Computed values

(100) Y₂Bi₁₂O₂₆Te₅Se₂ surface [Fmm2, orthorhombic]; r²SCAN+rVV10; specific surface energy: 0.25 J/m²
Ga₂In₂Ca₃ [C2/m, monoclinic]; r²SCAN; volume: 27.1 Å^3/atom
scheelite-type strontium molybdate(VI), at T = 600 K; r²SCAN; cubic anharmonicity of the forces at classical thermal amplitudes as a percentage of the harmonic term: 20; percentage contribution of four-phonon processes to the scattering of heat-carrying phonons: 15; Wigner coherence term as a percentage of total κ_L: 20
LiGaN₄H₈ [P2₁, monoclinic]; r²SCAN+rVV10; mean Bader atomic volume of lithium: 3.2 Å^3; mean Bader atomic volume of gallium: 10.4 Å^3; mean Bader atomic volume of nitrogen: 17.9 Å^3; mean Bader atomic volume of hydrogen: 4.2 Å^3
Hf3VMn8 [P3m1]; r²SCAN; ⟨q_Bader⟩(Hf): 1.19 e; ⟨q_Bader⟩(V): 0.57 e; ⟨q_Bader⟩(Mn): -0.52 e
C₃Si₇ [Imm2, orthorhombic]; HSE06; ΔH_f: 0.51 eV atom⁻¹
HgAg₂GeTe₃S [Cm, monoclinic]; HSE06+SOC; ratio of electrical conductivity to relaxation time at 300 K without doping: 4e-06 ×10¹⁸ per Ω m s; ratio of electrical conductivity to relaxation time at 600 K without doping: 0.0057 ×10¹⁸ per Ω m s; ratio of electrical conductivity to relaxation time at 900 K without doping: 0.095 ×10¹⁸ per Ω m s
Ga₂Ge₂S₅ [Pna2₁, orthorhombic]; r²SCAN; volume: 22.9 Å^3/atom
a-Si₀.₆₉Al₀.₃₁O₀.₄₈₇N₀.₉₀₅; r²SCAN+rVV10 (remark: a learned potential made the glass); dens.: 2.99 g/cc
RbScGaF7 [Imma]; vdW-DF2; calculated band gap E_g: 5.02 eV
SrDyIO6 [P-31c]; r²SCAN; density-of-states mass of conduction electrons: 0.69 mₑ; electron effective density of states (Nc) at 300 K: 1.4e+19 cm^-3; E_CB2 − E_CB1: 0.37 eV; effective hole mass: 6.0 mₑ; hole DOS effective mass: 9.1 mₑ; N_v at 300 K: 6.9e+20 cm^-3
AgScP₂Se₆ [P3̄1c, trigonal]; r²SCAN-L (remark: doubtful: it includes the strain energy of another functional's geometry); ΔH_f: -0.58 eV atom⁻¹
Mn₃CsO₆ [C2/m, monoclinic]; r²SCAN+U; Néel point: 83 K; magnetic ordering temperature in the mean-field approximation: 177 K; Weiss constant θ: 13 K; magnon energy bandwidth: 40 meV; maximum magnon velocity: 4.3 km/s; slowest magnon speed: 0.59 km/s
VCrMnSe₄ [Cm, monoclinic], at T = 600 K; r²SCAN; cubic anharmonicity of the forces at classical thermal amplitudes as a percentage of the harmonic term: 27; percentage contribution of four-phonon processes to the scattering of heat-carrying phonons: 10; Wigner coherence term as a percentage of total κ_L: 12
GaCo₄ [I4/m, tetragonal]; optPBE-vdW; net magnetic moment μ: 1.07 Bohr magnetons per atom
orthorhombic InPO₄(011)/orthorhombic GeAsSe(001) stack; r²SCAN+rVV10; work of separation: 0.224 J/m²; minimum interfacial distance: 3.05 Å; interface dipole potential: 0.422 eV
InFe₂Th₂ [I4/mmm, tetragonal]; r²SCAN; net magnetic moment μ: 0.90 Bohr magnetons per atom
Mn3B4 [Immm]; r²SCAN; bulk modulus K: 244 GPa
PtNiCaO₄ [Imma, orthorhombic]; r²SCAN+U; average spin moment m_s per Ni site including the moments it induces: 2 μB
spinel Rh₂MgO₄ [Fd3̄m, cubic]; r²SCAN; volume: 11.1 Å^3/atom; vs experiment: volume = 11.08 Å³/atom (diffraction)
ZnCo [P4/mmm, tetragonal]; r²SCAN; Fermi-level density of states: 0.59 per eV per atom
Freon 13 [Cmc2₁, orthorhombic], external pressure of 6 GPa; r²SCAN+D3(BJ); volume: 12.0 Å^3/atom
ZnCs₂P₂Se₆ [P1̄, triclinic]; r²SCAN+rVV10; principal EFG component V_zz at the Zn site: 2.37 ×10²¹ V/m²; η_Q(Zn): 0.27; magnitude of C_Q(Zn): 7.00 MHz; frequency of the uppermost Zn NQR line: 2.07 MHz
Cu₃CoCd₂Mg₂ [P4mm, tetragonal], 1/1 superlattice; HSEsol; electronic density of states near the Fermi level (within about 0.4 eV): 0.258 states/eV per atom; spin polarization near E_F: -6.95 %; largest local magnetic moment (spin contribution): 1.903 μB
Ti5Fe6Al [Immm]; r²SCAN; unscreened Drude plasma frequency ħω_p: 3.28 eV; minimum unscreened plasma energy over polarizations: 2.93 eV; lowest-energy plasmon: 16.04 eV; total solar absorptance of an opaque surface: 45 %; light transmittance τ_v of a 10 nm layer: 11 %; spectral width of the indefinite-permittivity range: 0.00 eV
In₂CsBr₃ [Pmc2₁, orthorhombic]; r²SCAN+rVV10; 5p-projected electron count per Cs site in the occupied bands: 6.0; occupied Cs 5p band centre relative to the VBM: -8.25 eV; 5s-projected electron count per In site in the occupied bands: 1.7; occupied In 5s band centre relative to the VBM: -3.10 eV; 5p-projected electron count per In site in the occupied bands: 1.1; 4p-projected electron count per Br site in the occupied bands: 5.5
Sn₂Y [Cmcm, orthorhombic]; r²SCAN; resistivity–mean free path product along the worst axis: 21.9 ×10⁻¹⁶ Ω m²
PbMn₄Ge [P4/nmm, tetragonal]; r²SCAN; mass per unit volume: 8.00 g/cc; cohesive energy of the solid: 3.21 eV atom⁻¹; D(E_F): 0.466 per eV per atom
AgLi₂AsI₆ [R3, rhombohedral]; r²SCAN+rVV10; As–I nearest-neighbor distance: 2.88 Å; Li–I nearest-neighbor distance: 2.93 Å; Ag–I nearest-neighbor distance: 2.94 Å
NiAl2 [I4/mcm]; HSE06; volume: 13.8 Å^3/atom
YAlC [Cmcm]; r²SCAN+rVV10; bulk modulus K: 109 GPa
VBiPbO₅ [C2/m, monoclinic], H interstitial; r²SCAN, against HSE06's band edges; depth of the donor charge transition level from the CBM: 0.94 eV; depth of the deepest CTL from the closest band edge: 0.94 eV; acceptor CTL w.r.t. VBM: 2.87 eV; ΔE_form(H_i, q = +1, E_F = E_VBM) for a H₂ gas reservoir: -1.49 eV